First-principles data

| formula | symmetry | system | lab value | functional | result |
|---|---|---|---|---|---|
| Tl2PbZnBr6 | P1 | - | - | r2SCAN+rVV10 | enthalpy of formation -0.96 eV/atom |
| RbLiHfS3 | Cmcm | - | - | r²SCAN | average vibrational frequency of the rubidium atoms 73 cm⁻¹; average vibrational frequency of the lithium atoms 432 cm⁻¹; average vibrational frequency of the hafnium atoms 106 cm⁻¹; average vibrational frequency of the sulfur atoms 234 cm⁻¹ |
| TaB | Fm-3m | - | - | r²SCAN | lattice mismatch strain on ZnO(0001) (best symmetry-preserving match) 0.20 %; MCIA on ZnO(0001) (mismatch ≤ 2%) 9.00 Å²; misfit strain ε on the ZnO(0001) substrate (optimal simple match with symmetry preserved) 0.20 %; lattice mismatch strain with the ZnO(0001) substrate at the best simple match 0.20 % |
| Nb3Si (110) on Cu (100), fit 4 | - | - | - | r2SCAN+rVV10 | interface separation energy 4.04 J m⁻²; shortest interatomic distance across the interface 2.55 Å; contact potential difference Φ(Nb3Si) − Φ(Cu) -0.217 eV |
| mackinawite (FeS) | P4/nmm | at 600 K | - | r2SCAN+rVV10 | lattice component of thermal conductivity (κ_l) 3.9 W/m·K; lattice thermal conductivity κ_pure of isotopically pure material 4.0 W/m·K; phonon thermal conductivity κ_ph in grains of size 100 nm 3.0 W/m·K; phononic thermal diffusivity 1.8 mm²/s; isochoric heat capacity Cv 2.19 MJ/(m³ K); heat-capacity-weighted anharmonic linewidth (% of frequency) 3.1 |
| CsFeInCl6 | C2 | - | - | r2SCAN+U+rVV10 shifted to the HSE06 gap | static index of refraction (electronic only) 1.70; high-frequency dielectric constant ε_∞ 2.90; optical constant n at 589 nm 1.73; long-wavelength Δn 0.013; birefringence (λ = 589 nm) 0.017; Abbe value 33 |
| BaZrN2 | P4/nmm | - | - | r2SCAN + SOC | intrinsic electrical conductivity divided by the relaxation time at 900 K 0.0018 ×10¹⁸ per Ω m s |
| Pt4Cu7Au | P-3m1 | - | - | r²SCAN | PDOS(E_F) of platinum 5d orbitals per eV per atom of Pt 0.51; PDOS(E_F) of copper 3d orbitals per eV per atom of Cu 0.10; PDOS(E_F) of gold 5d orbitals per eV per atom of Au 0.096 |
| PrNiIn | P-62m | - | - | r²SCAN | rms atomic displacement of praseodymium per Cartesian direction at 0 K 0.038 Å; rms atomic displacement of nickel per Cartesian direction at 0 K 0.051 Å; rms atomic displacement of indium per Cartesian direction at 0 K 0.040 Å |
| InGaP (In fraction 0.8125)/In0.6875Al0.3125As0.375P0.625 interface grown on InP(001) | - | - | - | HSE06 + SOC | CBO (In0.6875Al0.3125As0.375P0.625 relative to In0.8125Ga0.1875P) 0.185 eV; VBO (In0.8125Ga0.1875P relative to In0.6875Al0.3125As0.375P0.625) 0.001 eV; theoretical energy gap of In0.8125Ga0.1875P 1.368 eV; theoretical energy gap of In0.6875Al0.3125As0.375P0.625 1.554 eV |
| CaMg2Bi2 | P-3m1 | - | thermal conductivity = 2.9 W/(m K) (polycrystal, 302 K, less the electrons' part) | Boltzmann equation in r2SCAN+rVV10 | coherence fraction κ_C/(κ_P + κ_C) at 300 K from r2SCAN BTE calculations 1.00 %; κ_L anisotropy (max/min) at 300 K from the r²SCAN phonon BTE 1.01; lowest principal lattice thermal conductivity at 300 K from the phonon Boltzmann equation with r2SCAN force constants 5.06 W/m·K; r2SCAN Boltzmann-equation mean phonon linewidth relative to frequency at 300 K 1.40 %; isotropically averaged lattice contribution to the thermal conductivity at 300 K (vdW-corrected r2SCAN) 5.08 W/m·K |
| Ag2W2O7 | P-1 | free holes | - | r2SCAN + SOC | 300 K Seebeck coefficient when doped to 1e+18 carriers per cubic centimeter 672 μV/K; 300 K Seebeck coefficient when doped to 1e+19 carriers per cubic centimeter 474 μV/K; 300 K Seebeck coefficient when doped to 1e+20 carriers per cubic centimeter 278 μV/K; 300 K Seebeck coefficient when doped to 1e+21 carriers per cubic centimeter 96 μV/K |
| Sc5MgGa4 | P4/mmm | - | - | r²SCAN | shortest Sc–Ga distance 2.87 Å; shortest Sc–Mg distance 3.06 Å |
| Fe7Co | P4/mmm | - | - | GGA-PBEsol | electron-phonon coupling strength in the minority spin channel 0.25; minority-spin transport electron-phonon coupling constant 0.27 |
| Nb4Cr3Ru | Pmmm | - | - | r²SCAN | ⟨V_Bader⟩(Nb) 15.1 Å³; ⟨V_Bader⟩(Cr) 13.8 Å³; ⟨V_Bader⟩(Ru) 19.1 Å³ |
| CH7N7O4 | Pc | - | - | HSE06+D3 | theoretical band-gap energy 3.82 eV |